DFT results

MnPbBaSe3 (#63) by r2SCAN+rVV10 -> Ba-site V_zz -3.86 ×10²¹ V/m², (V_xx − V_yy)/V_zz at the Ba site 0.28, absolute value of eQV_zz/h at the barium nucleus 22.0 MHz, highest pure quadrupole resonance frequency of barium 11.1 MHz, Pb-site V_zz 4.04 ×10²¹ V/m², (V_xx − V_yy)/V_zz at the Pb site 0.31
Sr2CaAsN (Imma), holes by r2SCAN with spin–orbit coupling (remark: The undoped crystal's own electrons and holes change the coefficient by 10 μV/K or more up to 10¹⁸ per cm³ at 900 K, and the second set's often at heavier doping and lower temperature too. Those values hang on the gap, and on giving electrons and holes the same relaxation time. r2SCAN usually makes a gap too narrow. HSE06 gives these bands a gap of 1.09 eV) -> absolute Seebeck coefficient S(T = 900 K) at doping level N = 1e+18 cm⁻³ 341 μV/K, absolute Seebeck coefficient S(T = 900 K) at doping level N = 1e+19 cm⁻³ 437 μV/K, absolute Seebeck coefficient S(T = 900 K) at doping level N = 1e+20 cm⁻³ 265 μV/K, absolute Seebeck coefficient S(T = 900 K) at doping level N = 1e+21 cm⁻³ 140 μV/K
AlGa2Ir2FeZr3 (#8) by DFT-r2SCAN -> mean Bader atomic volume of zirconium 13.4 Å3, mean Bader atomic volume of iron 17.6 Å3, mean Bader atomic volume of iridium 25.0 Å3, mean Bader atomic volume of gallium 16.6 Å3, mean Bader atomic volume of aluminum 10.2 Å3
Y2Pd2Cu3 (C2/m) by DFT-r2SCAN -> C46 3.2 GPa
Zn4Mg2Se4TeS (#8) by DFT-PBEsol -> strong-absorption edge at α = 10 × 10⁴ cm⁻¹ 2.946 eV, R(589 nm) 23.33 %, real part of the complex refractive index at 589 nm 2.857, k (589 nm) 0.173, real part of the complex refractive index at 193 nm 2.045, k (193 nm) 1.994
C15 Co2Zr, on the r2SCAN structure by RPA (remark: from hcp Zr and ferromagnetic hcp Co) -> formation energy from the elements -0.21 eV atom⁻¹; vs measured: formation enthalpy = -107 kJ/mol (298 K, direct synthesis calorimetry)
GaSrNaP2 (#12) by r2SCAN+rVV10 -> electron effective mass m* 0.19 mₑ
Ga3Ir2RuZr3 (#189) by DFT-r2SCAN -> C11 292 GPa, C12 146 GPa, C13 132 GPa, C33 212 GPa, C44 88.0 GPa